Computed values

DFT (PBEsol) gives PtCr3 (Pm-3m) (remark: without LO-TO splitting) a highest optical phonon frequency at Γ of 277 cm-1.
r2SCAN meta-GGA predicts that BaPr2ZnO5 (I4/mcm) (remark: without LO-TO splitting) has a highest optical phonon frequency at Γ of 643 cm-1.
DFT (PBEsol) predicts that PtPdSr2 (R3m) (remark: without LO-TO splitting) has a highest optical phonon frequency at Γ of 200 cm-1.
HISS predicts that SrMgS2O8 (R-3) (+1.5% biaxial strain in the (0001) plane) (remark: without LO-TO splitting) has a highest optical phonon frequency at Γ of 1245 cm-1.
r2SCAN+rVV10 gives Cu2MnSnTe2Se2 (C2) (remark: without LO-TO splitting) a highest optical phonon frequency at Γ of 228 cm-1.
revPBE gives B1 sodium fluoride (remark: without LO-TO splitting) a highest optical phonon frequency at Γ of 199 cm-1. In experiments on NaF (Fm-3m), the highest zone-centre phonon is 250.5 cm⁻¹.
PET-OMat-S (machine-learned potential) gives IrCr2 (Cmcm) (shear strain of +2.25% between the [100] and [010] directions) (remark: without LO-TO splitting) a highest optical phonon frequency at Γ of 268 cm-1.
PET-OMat-S (machine-learned potential) gives Ti2VSi3 (Amm2) (-0.8% biaxial strain in the (100) plane) (remark: without LO-TO splitting) a highest optical phonon frequency at Γ of 392 cm-1.
DFT (PBEsol) predicts that Cu3RhHf2 (P4mm) (remark: without LO-TO splitting) has a highest optical phonon frequency at Γ of 206 cm-1.
r2SCAN+rVV10 gives γ-indium(III) selenide (remark: without LO-TO splitting) a highest optical phonon frequency at Γ of 230 cm-1. Measurements on In2Se3 (3-layer polytype, R3m) find a highest zone-centre phonon of 250 cm⁻¹ (295 K, micro-Raman).
r2SCAN meta-GGA gives full-Heusler SnHfNi2 (remark: without LO-TO splitting) a highest optical phonon frequency at Γ of 176 cm-1.
BEEF-vdW predicts that AuAgTe4 (P2/c) (remark: without LO-TO splitting) has a highest optical phonon frequency at Γ of 155 cm-1. Measurements on it find a highest zone-centre phonon of 158 cm⁻¹ (300 K, polarized Raman).
DFT (PBEsol) predicts that C3Si4Ge7 (R3m) (remark: without LO-TO splitting) has a highest optical phonon frequency at Γ of 657 cm-1.
PET-OMat-S (machine-learned potential) gives molybdenum phosphide (P-6m2) (+1.5% (11-20) biaxial strain) (remark: without LO-TO splitting) a highest optical phonon frequency at Γ of 388 cm-1. As measured, unstrained MoP (P-6m2) has a highest zone-centre phonon of 409 cm⁻¹ (single crystal, Raman at room temperature).
rVV10 gives beta-indium monoselenide (P63/mmc) (uniaxial [0001] strain of +1%) (remark: without LO-TO splitting) a highest optical phonon frequency at Γ of 212 cm-1. In experiments on unstrained InSe (P63/mmc), the highest zone-centre phonon is 227 cm⁻¹ (micro-Raman at room temperature).
PET-MAD-S 1.6 (machine-learned potential) predicts that Cd3Mg3Se5Te (P3m1) (remark: without LO-TO splitting) has a highest optical phonon frequency at Γ of 323 cm-1.
r2SCAN+D3(BJ) gives chlorine (P21/c) (remark: without LO-TO splitting) a highest optical phonon frequency at Γ of 489 cm-1. Experimentally, Cl (Cmce) has a highest zone-centre phonon of 540 cm⁻¹ (15 K, Raman spectroscopy).
DFT (PBEsol) gives AlW4Ge (I422) (remark: without LO-TO splitting) a highest optical phonon frequency at Γ of 476 cm-1.
DFT-LDA gives Al2CuAsS2 (I-4m2) (remark: without LO-TO splitting) a highest optical phonon frequency at Γ of 458 cm-1.
PET-OMAD-S+D3(BJ) (machine-learned potential) predicts that CH3F2NOS (P-1) (under 2 GPa pressure) (remark: without LO-TO splitting) has a highest optical phonon frequency at Γ of 3084 cm-1.
r2SCAN meta-GGA predicts that copper(II) tantalate (P42/mnm) (remark: has imaginary modes; without LO-TO splitting) has a highest optical phonon frequency at Γ of 911 cm-1.
PET-OMat-S (machine-learned potential) gives NiPdGe (P4/nmm) (uniaxial [110] strain of +0.5%) (remark: without LO-TO splitting) a highest optical phonon frequency at Γ of 284 cm-1.
r2SCAN meta-GGA predicts that ZrYAs2 (R-3m) (remark: without LO-TO splitting) has a highest optical phonon frequency at Γ of 233 cm-1.
DFT (PBEsol) predicts that rock-salt KBr (Fm-3m) (remark: without LO-TO splitting) has a highest optical phonon frequency at Γ of 112 cm-1. Measurements on KBr (Fm-3m) find a highest zone-centre phonon of 115 cm⁻¹ (film, far-infrared transmission).